hybrid DFT (HSE06) predicts that Hf2RuZn in P4/mmm has a wavenumber of the lowest-lying optical phonon at the Brillouin zone centre (negative if imaginary) of 89.10 cm^-1.
DFT (PBEsol) gives the rubidium lanthanum bismuth telluride Rb₂LaBiTe₄ in P2/m (same cell size and shape as Cs₂LaBiTe₄) a wavenumber of the lowest-lying optical phonon at the Brillouin zone centre (negative if imaginary) of 31.76 cm^-1, an orientationally averaged electronic relative permittivity ε_r,∞ of 7.990 and a direction-averaged n(0) of 2.827.
DFT (r2SCAN) predicts that MgCdS2 in Pmmn has a wavenumber of the lowest-lying optical phonon at the Brillouin zone centre (negative if imaginary) of 64.47 cm^-1, an orientation-averaged phonon thermal conductivity at 300 K of 3.502 W/mK and a Tr(κ_L)/3 at 300 K with zero isotopic mass variance of 3.520 W/mK.
DFT (PBEsol) predicts that strontium hafnate in Cmcm (+1.5% isotropic strain within the (001) plane) has a wavenumber of the lowest-lying optical phonon at the Brillouin zone centre (negative if imaginary) of 46.00 cm^-1, an orientationally averaged electronic relative permittivity ε_r,∞ of 4.412 and a direction-averaged n(0) of 2.101.
DFT (r2SCAN) predicts that intermetallic PdCo₈ in I4/mmm ((001) biaxial strain, ε_∥ = +3%, ε_⊥ = 0) has a wavenumber of the lowest-lying optical phonon at the Brillouin zone centre (negative if imaginary) of 134.1 cm^-1.
DFT (PBEsol) gives HgBe₃S₃Se in R3m (uniaxial strain ∥ [11-20]: +2%) a wavenumber of the lowest-lying optical phonon at the Brillouin zone centre (negative if imaginary) of 36.27 cm^-1, an orientationally averaged electronic relative permittivity ε_r,∞ of 6.572 and a direction-averaged n(0) of 2.564.
Measurements on BaCd2As2 (P-3m1) at ambient pressure find a thermal conductivity of 2.83 W/(m K) (polycrystal, 295 K, laser flash). DFT (r2SCAN) gives CaAl2Si2-type BaCd2As2 in P-3m1 (at 2 GPa) a wavenumber of the lowest-lying optical phonon at the Brillouin zone centre (negative if imaginary) of 59.31 cm^-1, an orientation-averaged phonon thermal conductivity at 300 K of 4.524 W/mK, a basal-plane (⊥ c) lattice thermal conductivity at T = 300 K of 4.931 W/mK and a Tr(κ_L)/3 at 300 K with zero isotopic mass variance of 4.577 W/mK.
SevenNet-0 (machine-learned potential) gives Ta4AlW5 in P4/mmm (+1% biaxial strain in the (001) plane, other dimensions held) a wavenumber of the lowest-lying optical phonon at the Brillouin zone centre (negative if imaginary) of 41.79 cm^-1.